Calculated properties

r²SCAN with HSE06 band edges run on BaZn2Si2O7 (Cmcm, orthorhombic), antisite barium on the zinc sublattice (Ba(Zn)) finished: unpaired electrons (charge +1) = 1, unpaired electrons (charge 0) = 0.00
r2SCAN run on Ba3GaTe4I (I4/mcm), (112) surface finished: surface ionization energy = 5.40 eV
r2SCAN run on LaAu3Si(001) slab (I4mm, tetragonal), terminated by Au over La and, on the other side, terminated by 2 Au over Si finished: mean surface energy = 1.07 J/m², mean tensile surface stress averaged over directions = 0.4 N/m
r2SCAN run on Ba4BiP3O10 (P1, triclinic) (remark: doubtful: this method may have relaxed the cell to another structure than the given one) finished: volume = 17.7 Å³ per atom
HSE06 run on Mg2TeO5 (C2/c, monoclinic) finished: computed band gap = 4.40 eV
r2SCAN run on Ba3CrN4 (Pnma, orthorhombic) finished: field gradient Vzz (Cr) = 1.85 ×10²¹ V/m², field gradient's asymmetry (Cr) = 0.30, quadrupole coupling size (Cr) = 6.72 MHz, highest NQR line (Cr) = 3.41 MHz
r2SCAN run on ordered Mg0.25Hg0.25Zn0.5S (P3m1, trigonal) finished: hole mass (harmonic mean over directions) = 0.506 m_e
r2SCAN run on Y5Ga3 (P4/ncc), (101) surface, ending in Y over half a plane of Ga, Y and 2 Ga finished: outer atoms move out from slab middle (Y) = -0.41 Å
r2SCAN run on silica (C2/m, monoclinic) finished: bulk modulus = 256 GPa; vs measured: SiO2 (amorphous, fused quartz): bulk modulus = 36.5 GPa (approximate)
r2SCAN run on In5Sb (Cmmm, orthorhombic) finished: plasma frequency = 7.27 eV, rms Fermi velocity = 10.6 ×10⁵ m/s, resistivity times mean free path = 10.5 ×10⁻¹⁶ Ω m², lowest plasma frequency = 5.96 eV, highest plasma frequency = 8.11 eV, resistivity times mean free path along best axis = 8.61 ×10⁻¹⁶ Ω m²
r²SCAN+rVV10 run on PtSi(101) (Pnma)/WP2(021) (Cmc21) interface finished: work of separation = 1.92 J/m², shortest distance across = 2.28 Å, contact potential = -0.35 eV
PBEsol run on wurtzite ZnS (P63mc), temperature: 300 finished: lattice thermal conductivity along c at 300 K by the Boltzmann equation in PBEsol = 40.23 W/(m K); vs measured: ZnS (F-43m): thermal conductivity = 27 W/(m K) (300 K)
HSE06 run on RaAs3 (C2/m, monoclinic) finished: computed band gap = 0.17 eV
r2SCAN run on 4H-SiC(000-1) contacted by LuB2 finished: interface energy = 1.09 J/m²
r²SCAN+U+rVV10 shifted to the HSE06 gap run on Cs4Mn3InCl12 (Im-3m, cubic) finished: direct absorption at 589 nm = 0.00 per μm, efficiency of an ideal solar cell 0.5 μm thick by direct absorption = 6.3 %
r2SCAN run on Cs3Mo2O6F3 (P63/mmc, hexagonal) finished: computed least direct gap = 4.58 eV
r2SCAN run on Cu2InAlSe2S2 (P1) finished: largest Pockels coefficient = 4.01 pm/V, largest n3r = 87.3 pm/V, largest n3r over the permittivity along the field = 8.47 pm/V
HSE06, on the structure from r²SCAN, of the electrons alone, at long wavelengths run on CaAuO2 (C2/m, monoclinic) finished: birefringence in HSE06 = 0.575, refractive index in HSE06 = 2.438
r2SCAN run on Ba3GaN3 (P63/m) finished: percent change of axes for 1 percent of volume (a) = 0.45, percent change of axes for 1 percent of volume (c) = 0.11
r2SCAN run on Mg2PN3 (Cmc21, orthorhombic) finished: thermal expansion at 300 K (a) = 4.6 ppm/K, thermal expansion at 300 K (b) = 5.7 ppm/K, thermal expansion at 300 K (c) = 4.7 ppm/K
HSE06 + spin-orbit coupling run on InP/GaAs0.6875Sb0.3125 interface, (001) orientation, at the in-plane lattice constant of InP finished: electron barrier from the first layer into the second = -0.004 eV, hole barrier from the first layer into the second = -0.752 eV, computed first layer's gap = 1.384 eV, computed second layer's gap = 0.628 eV
r2SCAN run on RuZn2Al (Immm, orthorhombic) finished: states at the Fermi level per eV per atom of its element (Ru 4d) = 0.31, states at the Fermi level per eV per atom of its element (Zn 3d) = 0.005, states at the Fermi level per eV per atom of its element (Al 3p) = 0.13
r2SCAN run on ordered ZnS0.25Se0.75 (I-42m, tetragonal), ε_[001] = +2%, uniaxial (remark: without LO-TO splitting) finished: highest zone-center phonon = 293 cm⁻¹
r2SCAN run on Sr3Au6Ge2Si (P-3m1) finished: plasma frequency = 3.58 eV, rms Fermi velocity = 5.74 ×10⁵ m/s, resistivity times mean free path = 24.1 ×10⁻¹⁶ Ω m², lowest plasma frequency = 3.15 eV, highest plasma frequency = 3.77 eV, resistivity times mean free path along best axis = 23.2 ×10⁻¹⁶ Ω m²